Calculated properties

formula  symmetry  system  method  remark  result  measured
InB3P4  P-4m2  -  PBEsol  -  theoretical density 3.939 g/cm3; mean distance to the closest neighbouring atom 2.053 Å; cell length a 3.357 Å; c 10.14 Å; B-site bond length averaged over the 4 nearest neighbours 2.001 Å  -
Hg2PtBr6  P-1  -  HSE06  -  computed band gap 1.8 eV  -
Ca3NpSi4  Pmm2  -  r²SCAN  -  net magnetic moment μ 0.0 μ_B/atom  -
YHg2  P6/mmm  -  r²SCAN  -  theoretical density 11.38 g/cm3; energy above the lowest-energy combination of other phases 8 meV per atom; atomization energy per atom 2.18 eV atom⁻¹; Fermi-level density of states 0.52 per eV per atom  -
Mo(PO4)N  Cmc21  -  r²SCAN  -  computed minimum direct band gap 2.15 eV  -
ScHfTi2N4  R3m  -  r²SCAN  -  mean atomic volume 10 Å^3/atom  -
boron nitride (BN)  P-6m2  two-dimensional crystal, 1L nanosheet  rev-vdW-DF2  -  cleaving energy 0.3 J m⁻²  -
palladium dioxide (PdO2)  P-3m1  (0001)-oriented surface  r2SCAN+rVV10  -  specific surface energy 0.2 J m⁻²  -
KLiSe3  Cmc21  -  PBE  -  formation energy per atom -0.7 eV atom⁻¹  -
La2SCl2  P-3m1  -  PBE  -  theoretical density 4.12 g/cm3; energy above the lowest-energy combination of other phases -38 meV per atom; atomization energy per atom 5.10 eV atom⁻¹; Fermi-level density of states 0.39 per eV per atom  -
Ni3Ga4  C2/m  (001)-oriented surface, 13.7 Å thick  PBE  -  work function 4.2 eV  -
YAu8  P-31m  -  r²SCAN  -  formation energy per atom -0.3 eV atom⁻¹  -
barium zirconate (BaZrO3)  P63/mmc  -  r²SCAN  -  mean atomic volume 15 Å^3/atom  BaZrO3 (Pm-3m): volume = 14.73 Å³/atom (diffraction)
Pd5HgIn4  R-3m  -  r2SCAN, for the best-conducting or the mean polarisation  -  first plasmon energy Ep (best-conducting or mean polarisation) 11.29 eV  -
ScZrSi2  Pmn21  -  r²SCAN  -  formation energy per atom -0.9 eV atom⁻¹  -
ordered Mg0.5Zn0.5O  R-3m  -  PBE  -  bulk modulus B0 157 GPa  -
KInGeTe4  I-4  -  r2SCAN+rVV10  -  bulk modulus B0 15 GPa  -
Bi2InSb3Te9  Cm  two-dimensional crystal, 2 monolayers  PBE+D3(BJ)  -  cleaving energy 0.5 J m⁻²  -
PtCuBe2  P4/mmm  -  r²SCAN  -  theoretical density 10.89 g/cm3; atomization energy per atom 4.72 eV atom⁻¹; Fermi-level density of states 0.232 per eV per atom  -
Na2MnH2O  Cmc21  -  r²SCAN  -  maximum spin polarization of the current over all directions 0.0 %; maximal altermagnetic spin-splitting energy 0.00 eV; mean altermagnetic band splitting 0.000 eV; altermagnetic (AM) stabilisation energy ΔE = min(E_non-AM) − min(EAM) -1.2 meV per magnetic atom  -
InGaAlP3  P3m1  +1% (0001) biaxial strain  PBEsol  doubtful  static εr 13  -
Mn2Si3  P-4c2  -  r²SCAN  -  net magnetic moment μ 0.4 μ_B/atom  -
iron carbonate (FeCO3)  C2/c  -  a study of an altermagnet's splitting in HSE06 (with r2SCAN+U's k-mesh correction)  -  mean altermagnetic spin-splitting energy calculated with the HSE06 hybrid functional 0.026 eV  -
yttrium diboride (YB2)  P6/mmm  in the ScB2 lattice  PBEsol  without LO-TO splitting  ω_max(Γ) 793 cm-1  -